DFT results

Compound  Space group  Case  Theory  ΔEf [eV atom⁻¹]  experimental value
TiMoAs2  P2_1/m, no. 11  -  r2SCAN  -0.65  -
KTiO2F  Cmcm  -  r2SCAN+rVV10  -3.18  -
LaCdTl  P6_3mc, no. 186  -  PBE  -0.41  -
chalcopyrite CuGaS2  I-42d  -  HSEsol  -0.76  -
Be7SiN6  P31m, no. 157  no spin  r2SCAN  -1.23  -
Ba2RhH4  I4/mmm, no. 139  -  r2SCAN+rVV10  -0.56  -
LiCu3O2  Ibam, no. 72  -  r2SCAN  -0.91  -
VMoO5  P4/n, no. 85  -  HSE06+D3  -2.11  -
Ti3Ge2  P4/mbm, no. 127  -  r2SCAN  -0.70  -
CdGeO3  R-3c, no. 167  -  r2SCAN  -1.55  -
Ca2Pd2Zn  Immm, no. 71  -  PBEsol  -0.67  -
Sn3(PO4)2  P21/c  -  r2SCAN+rVV10  -1.99  -
Pt6Pb4B  R-3m, no. 166  -  PBE  -0.12  -
PdSiGe  I-4m2, no. 119  -  PET-OMat-S (machine-learned potential)  0.02  -
LiFeCr2O6  R3, no. 146  -  r2SCAN+U  -1.93  -
LaRhSi3  I4mm, no. 107  -  PBEsol  -0.91  -
B2 TiRu  Pm-3m, no. 221  -  PBE+SOC  -0.74  formation enthalpy -154 kJ/mol (calorimetry)
LaNiP  I41md  -  PBE  -1.19  -
Ti5ZnSb3  P6_3/mcm, no. 193  -  r2SCAN  -0.58  -
KVAs  P4/nmm, no. 129  -  r2SCAN  -0.52  -
ordered Zn0.25Cd0.75O  Pm-3m, no. 221  -  PBE  -1.00  -
RbLu2F7  P4/mbm, no. 127  -  PBE  -3.75  -
rock salt AgCl  Fm-3m, no. 225  -  vdW-DF-cx  -0.49  formation enthalpy -127.1 kJ/mol, or -0.6587 eV/atom (298 K)
YGaI  P-3m1, no. 164  -  r2SCAN+rVV10  -1.23  -